Calculated properties

With DFT (r2SCAN), we obtain for TaMoRhPt (Pmmm) a B0 of 279 GPa.
Calculations on CaLi₁₆Na₆P₈ (Fm-3m) with r²SCAN+rVV10 yield a B0 of 43 GPa.
Calculations on La₂MnRhSi₄ (Amm2) with DFT (r2SCAN) yield a B0 of 105 GPa.
With DFT (r2SCAN), we obtain for vanadium(IV) oxide(B) a B0 of 171 GPa. As measured, VO2 (C2/m) has a bulk modulus of 129.1 GPa (nanostructure, X-ray diffraction in a diamond anvil cell).
With DFT-PBEsol, we obtain for ordered Na₀.₅Li₀.₅GeCl₃ (R3) a B0 of 9 GPa.
With DFT (r2SCAN), we obtain for Al₂Cu₂Zn (Pmmn) a B0 of 115 GPa.
Calculations on AlInMgY (Pmmm) with DFT (r2SCAN) yield a B0 of 63 GPa.
Calculations on V₃Zn (Pm-3n) with DFT (r2SCAN) yield a B0 of 178 GPa.
With PET-OMAD-S (machine-learned potential), we obtain for β-MoNi₄ a B0 of 230 GPa.
With r²SCAN+U, we obtain for BiMgMn₂O₆ (R3) a B0 of 159 GPa.
With DFT (r2SCAN), we obtain for S₈Sc₆Zr (Fm-3m) a B0 of 95 GPa.
With rVV10, we obtain for ordered CaI₀.₅Cl₁.₅ (Cm) a B0 of 17 GPa.
Calculations on KAc3GeTe3 (I4132) with r²SCAN+rVV10 yield a B0 of 40 GPa.
With DFT (r2SCAN), we obtain for Ge₂RhZr₂ (C2/m) a B0 of 157 GPa.
Calculations on Fe₅Ni₄ (I4/mmm) with DFT (r2SCAN) yield a B0 of 192 GPa.
Calculations on NO₂SrTa (P4mm) with SevenNet-l3i5 (machine-learned potential) yield a B0 of 134 GPa.
Calculations on Nb₄Ta₅Ti (C2/m) with DFT (r2SCAN) yield a B0 of 182 GPa.
Calculations on P2TeSe6 (R3) with r²SCAN+rVV10 yield a B0 of 20 GPa.
Calculations on Co₃InS₂Sn (R-3m) with DFT (r2SCAN) yield a B0 of 114 GPa.
Calculations on IrMgRuSn (F-43m) with DFT (r2SCAN) yield a B0 of 188 GPa.
With DFT (r2SCAN), we obtain for BeSc₂Si₃ (P6/mmm) a B0 of 107 GPa.
Calculations on HfPPd (P-62m) with PET-OMat-S (machine-learned potential) yield a B0 of 160 GPa.
With DFT (r2SCAN), we obtain for Cu₃Ga₂Ni₃ (Pmmm) a B0 of 179 GPa.
With DFT (r2SCAN), we obtain for Cs3PdH5 (P4/mbm) a B0 of 14 GPa.